Computed values

## dysprosium nickel arsenide DyNi4As2 [No. 136]
DFT-r2SCAN results
a-axis resistivity at 300 K: 56 μΩ cm
c-axis resistivity at 300 K: 25 μΩ cm

## LaRh2Sn2 intermetallic [No. 129]
PBEsol + SOC results
a-axis resistivity at 300 K: 36 μΩ cm
c-axis resistivity at 300 K: 130 μΩ cm

## CuGeAsTe [R3m]
DFT-r2SCAN results
a-axis resistivity at 300 K: 44 μΩ cm
c-axis resistivity at 300 K: 69 μΩ cm

## scandium copper oxide Sc3CuO [No. 63]
DFT-r2SCAN results
a-axis resistivity at 300 K: 70 μΩ cm
300 K resistivity in the b direction: 270 μΩ cm
c-axis resistivity at 300 K: 96 μΩ cm

## yttrium ruthenium silicide YRu2Si2 [No. 139]
DFT-r2SCAN results
a-axis resistivity at 300 K: 19 μΩ cm
c-axis resistivity at 300 K: 11 μΩ cm

## tin niobium sulfide SnNbS2 [No. 194]
DFT-r2SCAN results
a-axis resistivity at 300 K: 26 μΩ cm
c-axis resistivity at 300 K: 78 μΩ cm

## NiAs-type CuSn [P63/mmc]
PBEsol + SOC results
a-axis resistivity at 300 K: 5.1 μΩ cm
c-axis resistivity at 300 K: 6.9 μΩ cm

## ErGa6 [P4/nbm]
DFT-r2SCAN results
a-axis resistivity at 300 K: 21 μΩ cm
c-axis resistivity at 300 K: 50 μΩ cm

## hP12-WB2
DFT-r2SCAN results
a-axis resistivity at 300 K: 15 μΩ cm
c-axis resistivity at 300 K: 7.7 μΩ cm
measured: resistivity = 23.49 μΩ cm (polycrystal, 295 K, four-point probe)

## barium niobium oxide Ba2Nb5O9 [No. 123]
DFT-r2SCAN results
a-axis resistivity at 300 K: 17 μΩ cm
c-axis resistivity at 300 K: 110 μΩ cm

## thorium osmium silicide ThOs2Si2 [No. 139]
DFT-r2SCAN results
a-axis resistivity at 300 K: 33 μΩ cm
c-axis resistivity at 300 K: 14 μΩ cm

## C11b CuHf2
DFT-r2SCAN results
a-axis resistivity at 300 K: 28 μΩ cm
c-axis resistivity at 300 K: 39 μΩ cm